## ErCu2PuO2S2 (P4mm)
r2SCAN results
mean atomic volume: 15.3 Å³ per atom

## AlBaRhZr (F-43m)
B3LYP results
mean atomic volume: 21.9 Å³ per atom

## CdTeO3 (Pbca)
r2SCAN results
mean atomic volume: 15.1 Å³ per atom
observed: CdTeO3 (Pnma): volume 14.95 Å³/atom (293 K, diffraction)

## Au4In3 (I4/mmm)
r2SCAN results
mean atomic volume: 20.3 Å³ per atom

## FeSbZr (P6_3mc)
r2SCAN results
mean atomic volume: 18.9 Å³ per atom

## AsGaNi6 (P4/mmm)
r2SCAN results
mean atomic volume: 11.1 Å³ per atom

## Cu2O10P3 (P2_1/m)
r2SCAN results
mean atomic volume: 11.2 Å³ per atom

## La2PdNiBi2 (P-6m2)
HSE06 results
mean atomic volume: 25.7 Å³ per atom

## As4GeSnZn2 (I-42m)
r2SCAN results
mean atomic volume: 23.9 Å³ per atom

## AlIn3N4 (Cm)
PBEsol results
mean atomic volume: 14.6 Å³ per atom

## Co4Ga2NiRh (R-3m)
r2SCAN results
mean atomic volume: 11.9 Å³ per atom

## NpO5S (C2/c)
r2SCAN+U results
mean atomic volume: 16.0 Å³ per atom

## BrC2NO (P-1)
r2SCAN+D3(BJ) results
mean atomic volume: 18.9 Å³ per atom

## lorándite AsS2Tl
OFR2 results
mean atomic volume: 25.6 Å³ per atom
observed: volume 25.65 Å³/atom (diffraction)

## BaCl6NaTb (P-31c)
r2SCAN+rVV10 results
mean atomic volume: 30.5 Å³ per atom

## Ag2Au5Pd4 (P-1)
r2SCAN results
mean atomic volume: 16.4 Å³ per atom

## LiCdInO3 (P21/m)
r2SCAN results
mean atomic volume: 12.0 Å³ per atom

## monoclinic WO3 (P21/c), -3% uniaxial strain along [100]
B3LYP results
remark: doubtful
mean atomic volume: 14.2 Å³ per atom
observed: unstrained WO3 (P21/c): volume 13.24 Å³/atom (diffraction)

## AsHf2Sb (P6_3/mmc)
r2SCAN results
mean atomic volume: 21.6 Å³ per atom

## Lu2MgHfO6 (P21/c)
r2SCANh results
mean atomic volume: 11.3 Å³ per atom

## K3PaSe4 (Cmmm)
r2SCAN+rVV10 results
mean atomic volume: 31.5 Å³ per atom

## Be3FeOs2 (P6_3/mmc)
r2SCAN results
mean atomic volume: 10.1 Å³ per atom

## CNNaS (Pbcm)
PBEsol results
mean atomic volume: 17.5 Å³ per atom
observed: CNNaS (Pnma): volume 19.36 Å³/atom (diffraction)

## ScHfPt2GeAs (P21/m)
r2SCAN+D4 results
mean atomic volume: 16.8 Å³ per atom